Simulation summary

Task: estimate the DFT-PBEsol result for Si4Ge3Sn (space group Pm, no. 6).
Answer: average nearest-neighbor distance around Ge (CN = 4) 2.460 Å

Task: estimate the r2SCAN+U result for BeMnF4 (space group Pnma, no. 62).
Answer: ρ 3.17 g/cc and energy relative to competing phases 31 meV/atom

Q: What does DFT-r2SCAN give for GdPd2Ga (space group Pnma)?
A: The volume per atom is 18.5 Å^3/atom.

Q: What does DFT-PBEsol give for rutile GeO2 (space group P42/mnm) (at 1.5 GPa)?
A: The second-order elastic constant C13 is 172.8 GPa, the second-order elastic constant C33 is 542.8 GPa, the second-order elastic constant C44 is 143.5 GPa, the Poisson's ratio (Voigt–Reuss–Hill average) is 0.265, the longitudinal wave speed cL in a polycrystal is 8.182 km s⁻¹ and the aggregate shear-wave velocity VS is 4.628 km s⁻¹.
In the lab, GeO2 (P42/mnm) at ambient pressure shows a C33 of 599.4 GPa (single crystal, ultrasonics). In the lab, GeO2 (rutile structure, P42/mnm) at ambient pressure shows a C13 of 187.4 GPa (298 K) and a C44 of 161.5 GPa (298 K). In the lab, GeO2 (rutile, P42/mnm) at ambient pressure shows a longitudinal speed of sound of 8.56 km/s (298 K) and a transverse speed of sound of 4.9 km/s (298 K). In the lab, GeO2 (tetragonal, P42/mnm) at ambient pressure shows a Poisson's ratio of 0.26 (isotropic average).

Task: estimate the HSE06@PBE result for rock-salt SrS (space group Fm-3m, no. 225) (+1.5% biaxial strain in the (001) plane, other dimensions held).
Answer: computed direct band gap 4.034 eV
Measurements on unstrained SrS (NaCl type, Fm-3m) find a smallest direct gap of 4.83 eV (single crystal, 2 K, direct gap at X point).

Task: estimate the r2SCAN+rVV10 result for Cs2C7N10 (space group P1, no. 1).
Answer: ΔHf -0.11 eV atom⁻¹

Task: estimate the DFT-r2SCAN result for alpha-MnAs (space group P63/mmc, no. 194).
Answer: ρ 6.21 g/cc, energy relative to competing phases -66 meV/atom, atomisation energy per atom 3.50 eV atom⁻¹ and DOS at the Fermi level 0.40 per eV per atom
In experiments on it, the density is 6.3 g/cm³.

Q: What does DFT-PBEsol give for breithauptite (NiSb) (space group P63/mmc) (-1.5% uniaxial strain along [0001])?
A: The lowest ω_opt(Γ) (< 0 if imaginary) is 131.4 cm^-1, the phonon-induced electrical resistivity parallel to the basal plane at room temperature is 8.486 μΩ·cm, the ρc (phonon-limited, 300 K) is 11.48 μΩ·cm, the λ is 0.316 and the mean free path of electrons at room temperature is 11.39 nm.

Q: What does DFT-PBEsol give for InGaN2 (space group R3m, no. 160) (+2.4% uniaxial strain along [0001]) (remark: without LO-TO splitting)?
A: The top zone-centre optical mode is 626 cm^-1.

Q: What does DFT-r2SCAN give for α-UB2C?
A: The ρ is 10.21 g/cc, the energy relative to competing phases is -6 meV/atom, the atomisation energy per atom is 6.86 eV atom⁻¹ and the DOS at the Fermi level is 0.43 per eV per atom.

Task: estimate the DFT-r2SCAN result for Pd(BF4)F3 (space group P2/c).
Answer: ρ 3.35 g/cc, energy relative to competing phases 98 meV/atom, atomisation energy per atom 3.82 eV atom⁻¹ and DOS at the Fermi level 0.31 per eV per atom

Task: estimate the DFT-r2SCAN result for SrPtSb-type BaPtAs.
Answer: volume per atom 26.1 Å^3/atom